Calculations on Na3TbAc2S6 (space group C2/m, #12) with r2SCAN+rVV10 yield a b-axis electron effective mass of 0.46 m0, an electron effective mass at 4° from the c axis of 0.54 m0 and an electron effective mass at 4° from the normal to the bc plane of 0.92 m0. Calculations on Ti4IrGa (space group C2/m) with r²SCAN yield a formation energy from the elements of -0.56 eV per atom. With r2SCAN+rVV10 with HSE06 band edges, we obtain for P63/mmc C(0001) on Fm-3m Rb2S(111) (remark: this method failed a lab check: a barrier's change between two metals on one substrate) a Schottky barrier height for electrons of 2.45 eV and a Schottky barrier height for holes of 0.513 eV. Calculations on electrons in Na5GaGe2 (space group P21/m, #11) with r2SCAN with spin–orbit coupling (remark: The undoped crystal's own electrons and holes change the coefficient by 10 μV/K or more up to 10¹⁸ per cm³ at 600 K and up to 10¹⁹ at 900 K, and the second set's often at heavier doping and lower temperature too. Those values hang on the gap, and on giving electrons and holes the same relaxation time. r2SCAN usually makes a gap too narrow. HSE06 gives these bands a gap of 0.38 eV) yield a Seebeck coefficient S at T = 600 K and doping concentration 1e+18 cm⁻³ of -330 uV/K, a Seebeck coefficient S at T = 600 K and doping concentration 1e+19 cm⁻³ of -234 uV/K, a Seebeck coefficient S at T = 600 K and doping concentration 1e+20 cm⁻³ of -158 uV/K and a Seebeck coefficient S at T = 600 K and doping concentration 1e+21 cm⁻³ of -76 uV/K. With r²SCAN, we obtain for Ti3SnCN (space group P-3m1, #164) an imaginary part of the interband dielectric function at 3 eV of 13 and an imaginary part of the interband dielectric function at 5 eV of 10. Calculations on holes in Al2HfO5 (space group Cmcm, #63) with r2SCAN with spin–orbit coupling yield a Seebeck coefficient S at T = 300 K and doping concentration 1e+18 cm⁻³ of 566 uV/K, a Seebeck coefficient S at T = 300 K and doping concentration 1e+19 cm⁻³ of 370 uV/K, a Seebeck coefficient S at T = 300 K and doping concentration 1e+20 cm⁻³ of 199 uV/K and a Seebeck coefficient S at T = 300 K and doping concentration 1e+21 cm⁻³ of 106 uV/K. Calculations on BaAlGe (space group P63/mmc) with r²SCAN yield a real part of the dielectric function at 633 nm of 12 and an Im(ε) at 633 nm of 14. Calculations on RbNpSbO6 (space group Imma, #74) with r2SCAN shifted to the HSE06 gap yield a refractive index in the long-wavelength limit of 1.97, an electronic part of the relative permittivity (ε_el) of 3.87, a RI at 589 nm of 2.04, an optical birefringence (λ → ∞) of 0.026, a Δn(589 nm) of 0.042 and an Abbe number (ν_d) of 18. With r2SCAN with spin–orbit coupling, we obtain for Rb3GaP2 (space group Ibam) a valence-band spin-splitting energy of 0.00 meV, a coefficient α of the SOC-induced valence-band spin splitting of 0.00 eV Å, a conduction-band spin splitting of 0.00 meV and a coefficient α of the linear-in-k spin splitting in the conduction band of 0.00 eV Å. Calculations on Mn5Co (space group Cmmm, #65) with r²SCAN yield an rms displacement of Mn along the a axis at 298 K of 0.085 Å, a b-axis RMS displacement of Mn at 298 K of 0.083 Å, a Mn c-axis RMS displacement at 298 K of 0.086 Å, an rms displacement of Co along the a axis at 298 K of 0.079 Å, a b-axis RMS displacement of Co at 298 K of 0.076 Å and a Co c-axis RMS displacement at 298 K of 0.078 Å. Calculations on Mg4PtAg (space group C2/m, #12) with r²SCAN yield a real part of the dielectric function at 633 nm of -12 and an Im(ε) at 633 nm of 18. Calculations on Ag2HgSnS4 (space group I-42m, #121) with HSE yield a computed direct band gap of 0.96 eV. Experiment gives Ag2HgSnS4 (wurtzite-stannite, Pmn21) a band gap of 1.32 eV. With r2SCAN with spin–orbit coupling, we obtain for electrons in Pd3Si (space group Pnma, #62) (remark: The undoped crystal's own electrons and holes change the coefficient by 10 μV/K or more up to 10²¹ per cm³ at 300 K, up to 10²¹ at 600 K and up to 10²¹ at 900 K, and the second set's often at heavier doping and lower temperature too. Those values, of which some even have their sign reversed, hang on the overlap, and on giving electrons and holes the same relaxation time) a peak τ-scaled power factor σS²/τ at 300 K of 0.72 ×10¹⁰ W/(m K² s), a peak τ-scaled power factor σS²/τ at 600 K of 0.54 ×10¹⁰ W/(m K² s) and a peak τ-scaled power factor σS²/τ at 900 K of 0.60 ×10¹⁰ W/(m K² s). Calculations on C4H8CuN4O8 (space group C2/c, #15) with r2SCAN+rVV10 yield a 11 component of the elastic stiffness tensor in Voigt notation of 35.7 GPa, a 12 component of the elastic stiffness tensor in Voigt notation of 13.6 GPa, a 13 component of the elastic stiffness tensor in Voigt notation of 22.6 GPa, a 22 component of the elastic stiffness tensor in Voigt notation of 59.1 GPa, a 23 component of the elastic stiffness tensor in Voigt notation of 29.9 GPa and a 33 component of the elastic stiffness tensor in Voigt notation of 63.2 GPa. With r2SCAN with spin–orbit coupling, we obtain for RbNa2CuS2 (space group I4/mmm, #139) a valence-band spin-splitting energy of 0.00 meV, a coefficient α of the SOC-induced valence-band spin splitting of 0.00 eV Å, a conduction-band spin splitting of 0.00 meV and a coefficient α of the linear-in-k spin splitting in the conduction band of 0.00 eV Å. Calculations on HfV2O7 (space group Pa-3, #205) with r2SCAN+U yield an atomic volume of 17.5 Å³/atom. In experiments on it, the volume is 16.77 Å³/atom (diffraction). Calculations on Hf14ZrWO32 (space group P1, #1) with HSE yield a computed E_gap of 2.68 eV. Calculations on ZnTeO3 (space group Pbca) with r2SCAN shifted to the HSE06 gap yield a direct absorption edge (α = 1 μm⁻¹) of 4.93 eV, a computed onset energy in excess of the band gap E_g of 0.02 eV, a direct absorption edge (α = 10 μm⁻¹) of 5.07 eV, a direct-transition absorption coefficient α(589 nm) of 0.00 per μm and a photovoltaic efficiency limit of a 0.5 μm film from direct optical transitions of 0.0 %. Calculations on Ta14WIr (space group Cmmm, #65) with r²SCAN yield a Ta–W nearest-neighbor distance of 2.77 Å, a Ta–Ir nearest-neighbor distance of 2.78 Å and a shortest Ta–Ta bond length of 2.83 Å. Calculations on LiBaBiSe3 (space group P21/m, #11) with r2SCAN with spin–orbit coupling yield a valence-band spin-splitting energy of 0.00 meV, a coefficient α of the SOC-induced valence-band spin splitting of 0.00 eV Å, a conduction-band spin splitting of 0.00 meV and a coefficient α of the linear-in-k spin splitting in the conduction band of 0.00 eV Å. With r²SCAN, we obtain for the (01-12) surface of Sr3GaRhO6 (space group R-3c) (ending in half a plane of SrGa over O, from the bulk band edges) a surface electron affinity (EA) of 0.87 eV. Calculations on Cu2Al2SiGeSe8 (space group C2) with SevenNet-0+D3(BJ) (machine-learned potential) (remark: without LO-TO splitting) yield a highest phonon wavenumber at q = 0 (without LO–TO splitting) of 378 cm-1. With r²SCAN, we obtain for Ca2Ag15In2 (space group R-3m) an average Bader volume of Ca of 15.5 Å³, an average Bader volume of Ag of 20.3 Å³ and an average Bader volume of In of 22.2 Å³. Calculations on phosphorus replacing sulfur (P_S) in ZrS2 (space group R-3m, #166) (6c site (0, 0, 0.38)) with r2SCAN+rVV10 with HSE06 band edges yield a zero-phonon line (ZPL) for electron capture at q = 0 of 1.02 eV, a Franck-Condon shift d_FC for capture of an electron by a center of charge 0 of 0.39 eV, an avg. phonon energy (e⁻ capture at q = 0) of 32 meV, a lower bound to the Huang-Rhys S factor for electron capture at a centre in charge state 0 of 12.4, a classical NMP barrier (e⁻ capture, initial charge state 0) of 0.25 eV and a luminescence band maximum for radiative capture of an electron by the defect with charge 0 of 0.63 eV.